Calculated properties

Formula & Symmetry & System & Theory & Remark & Result & expt. \\
\hline
Rb3ScSb2Te6 & C2/m & - & r2SCAN+rVV10 & - & ΔE$_{hull}$ 0.0 meV per atom; cohesive energy per atom 3.18 eV/atom; mass density 5.06 g/cm^3; formation energy with SOC -0.890 eV/atom & - \\
SrLaPt$_{4}$ & F-43m, no. 216 & - & r2SCAN meta-GGA & - & reflectance trough wavelength 480 nm; R at the reflectance dip 42 % & - \\
Fe$_{7}$Pt & I4/mmm, no. 139 & - & EAM (force field) & - & single-crystal elastic constant C44 128.0 GPa; Hill-averaged Poisson ratio 0.311; longitudinal sound speed in the polycrystalline material 5.536 km s⁻¹; polycrystalline transverse sound velocity 2.901 km s⁻¹; elastic-constant Debye temperature T$_{D}$ 427.3 K & - \\
Sc$_{5}$Al$_{2}$Bi$_{2}$ & Cmce, no. 64 & - & r2SCAN meta-GGA & - & unsigned quadrupole coupling constant (QCC) of Bi 50.8 MHz; position of the highest-frequency peak in the bismuth NQR spectrum 8.47 MHz & - \\
C$_{6}$H$_{13}$Cl$_{2}$NO$_{2}$PtS & P-1, no. 2 & - & r2SCAN+rVV10 & - & CBM effective mass 2.00 m_e & - \\
La$_{3}$MgO & Cmmm, no. 65 & - & r2SCAN+rVV10 & - & main component V$_{zz}$ of the EFG tensor at Mg 0.81 ×10²¹ V/m²; EFG asymmetry parameter η at the Mg site 0.43; unsigned quadrupole coupling constant (QCC) of Mg 3.89 MHz; position of the highest-frequency peak in the magnesium NQR spectrum 1.13 MHz; main component V$_{zz}$ of the EFG tensor at O -0.51 ×10²¹ V/m²; EFG asymmetry parameter η at the O site 0.02 & - \\
Cu3Y3SeS5 & P31m & - & DFT (PBEsol) & - & single-crystal elastic constant C44 -0.25 GPa & - \\
MnCrTi(PO$_{4}$)$_{3}$ & R3c, no. 161 & - & r2SCAN+U & - & main component V$_{zz}$ of the EFG tensor at P -1.74 ×10²¹ V/m²; EFG asymmetry parameter η at the P site 0.97 & - \\
NiCo(TeO$_{3}$)$_{2}$ & C2, no. 5 & - & r2SCAN+U & - & main component V$_{zz}$ of the EFG tensor at Ni -0.87 ×10²¹ V/m²; EFG asymmetry parameter η at the Ni site 0.38; unsigned quadrupole coupling constant (QCC) of Ni 3.39 MHz; position of the highest-frequency peak in the nickel NQR spectrum 1.74 MHz; main component V$_{zz}$ of the EFG tensor at Co -4.41 ×10²¹ V/m²; EFG asymmetry parameter η at the Co site 0.83 & - \\
Li$_{2}$O & Fm-3m, no. 225 & - & r2SCAN meta-GGA & without LO-TO splitting & top zone-centre optical mode 546 cm-1 & highest zone-centre phonon 520 cm⁻¹ (antifluorite, powder, Raman spectroscopy) \\
BaMoO$_{4}$ & P2$_{1}$/m, no. 11 & CB electrons & r2SCAN + spin-orbit coupling & The electrons are so heavy that they may hop rather than move in bands, which the calculation assumes & Seebeck coefficient (1e+18 cm⁻³ doping, 900 K) -886 μV/K; Seebeck coefficient (1e+19 cm⁻³ doping, 900 K) -687 μV/K; Seebeck coefficient (1e+20 cm⁻³ doping, 900 K) -489 μV/K; Seebeck coefficient (1e+21 cm⁻³ doping, 900 K) -290 μV/K & - \\
KCa2Ta3O10 & P-1 & - & r2SCAN meta-GGA & - & bulk modulus B 86 GPa & - \\
La$_{2}$YAs$_{3}$ & I4/mmm, no. 139 & - & r2SCAN+rVV10 & - & shortest Y–As bond length 2.95 Å; shortest La–As bond length 3.00 Å & - \\
SbAsO$_{4}$ & P2$_{1}$/c, no. 14 & - & r2SCAN meta-GGA & - & occupation n_4p per As atom 1.2; band center ε_4p − E$_{VBM}$ of occupied As states -5.36 eV; occupation n_2p per O atom 5.0; band center ε_2p − E$_{VBM}$ of occupied O states -3.25 eV & - \\
Mn$_{3}$FeAl$_{11}$ & P1, no. 1 & double counting: fixed, bands: r2scan, kelvin: 600 & r2SCAN+DMFT at 600 K with a fixed double counting, paramagnetic & - & E$_{g}$ (DMFT, paramagnetic) 0.0 eV; long-time local moment from DMFT 1.40 Bohr magnetons; largest instantaneous local magnetic moment along one axis from DMFT 2.26 Bohr magnetons & - \\
monoclinic HfO$_{2}$ & P2$_{1}$/c, no. 14 & complex formed by Si replacing Hf and La replacing Hf & HSE06 hybrid DFT & some electrons of La_Hf–Si_Hf(-3) may be the host's own; some electrons of Si_Hf(-2) may be the host's own & pair binding energy (n-type limit, E$_{F}$ = E$_{c}$, positive = bound) 0.03 eV & - \\
Nb$_{3}$Pd(211) surface & Pm-3n, no. 223 & - & the study of adsorption in HSE06 (starting from r2SCAN's structures) & - & E$_{ad}$ of O using HSE06 -2.949 eV & - \\
Pd$_{4}$Pt & R-3m, no. 166 & - & r2SCAN meta-GGA & - & unscreened plasma energy of the conduction electrons 7.08 eV; lowest of the three principal unscreened plasma energies 6.50 eV; Q$_{LSP}$ (−ε′/ε″) at 633 nm 1.0; α$_{s}$ (opaque sample) 23 %; daylight transmittance of a 10 nm film 21 %; hyperbolic bandwidth 0.00 eV & - \\
BaMg$_{2}$(AsO$_{4}$)$_{2}$ & R-3, no. 148 & - & r2SCAN meta-GGA & - & mass density 4.55 g/cm^3; energy relative to competing phases -21 meV per atom; cohesive energy per atom 4.96 eV/atom & - \\
BaPbO3 & Imma & - & HISS & - & computed max. energy gap near E$_{F}$ 0.869 eV; computed E$_{LUMO}$ − E$_{HOMO}$ 0.869 eV & - \\
GaRh$_{3}$O$_{6}$ & Pc, no. 7 & temperature: 900, bands: hse06, carriers: electrons, doping: 19 & perturbation theory (r2SCAN) & - & ion-clamped dielectric constant passed to AMSET 10.5 & - \\
CdI2-type SiS$_{2}$ & - & - & DSH & - & computed minimum direct band gap 3.307 eV & - \\
ScGaO$_{3}$ & C2/m, no. 12 & - & r2SCAN meta-GGA & - & formation enthalpy -3.0 eV/atom & - \\
Na$_{3}$Mn(BO$_{3}$)(PO$_{4}$) & P2$_{1}$/m, no. 11 & - & r2SCAN+U & - & shortest B–O bond length 1.33 Å; shortest P–O bond length 1.53 Å; shortest Mn–O bond length 1.92 Å; shortest Na–O bond length 2.29 Å & - \\
ScAuO$_{2}$ & P6$_{3}$/mmc, no. 194 & - & PBEsol+U & - & frequency of the lowest Γ-point optical mode (negative values denote imaginary frequencies) 46.61 cm-1; one-third of the trace of the high-frequency dielectric tensor 7.699; isotropically averaged refractive index n(λ → ∞) 2.775; n$_{e}$ − n$_{o}$ -0.347 & - \\
MgNi2Al & P63/mmc & - & HSE06 hybrid DFT & - & computed E$_{gap}$ 0.0 eV & - \\
Ag5AsSe4 & P1 & electrons & HSE06 + spin-orbit coupling & - & maximum power factor divided by relaxation time at room temperature 12 ×10¹⁰ W/(m K² s); maximum power factor divided by relaxation time at 600 K 32 ×10¹⁰ W/(m K² s); maximum power factor divided by relaxation time at 900 K 49 ×10¹⁰ W/(m K² s) & - \\
La$_{6}$Mg$_{5}$Al & Cmmm, no. 65 & - & r2SCAN meta-GGA & - & absorptive part of the interband relative permittivity at 3 eV 10; absorptive part of the interband relative permittivity at 5 eV 3.7 & - \\
Ta$_{8}$MoGa$_{2}$Sn & Cccm, no. 66 & - & DFT (PBEsol) & - & elastic shear modulus 45 GPa; Young's modulus of elasticity 124 GPa & - \\
CsHg$_{5}$Cl$_{11}$ & C2/m, no. 12 & - & HSE06 hybrid DFT & - & computed E$_{gap}$ 3.9 eV & - \\
BaHCl (001) [P4/nmm] grown on MnF$_{2}$ (100) [P4$_{2}$/mnm] & - & - & r2SCAN+rVV10 & - & work per unit area to separate the interface into two free surfaces 0.42 J m-2; shortest interfacial contact distance 2.55 Å; interfacial dipole -0.82 eV & - \\
Mg$_{3}$InAlS$_{6}$ & R3m, no. 160 & - & HSE06+D3(BJ) & - & mean atomic volume 21 Å³/atom & - \\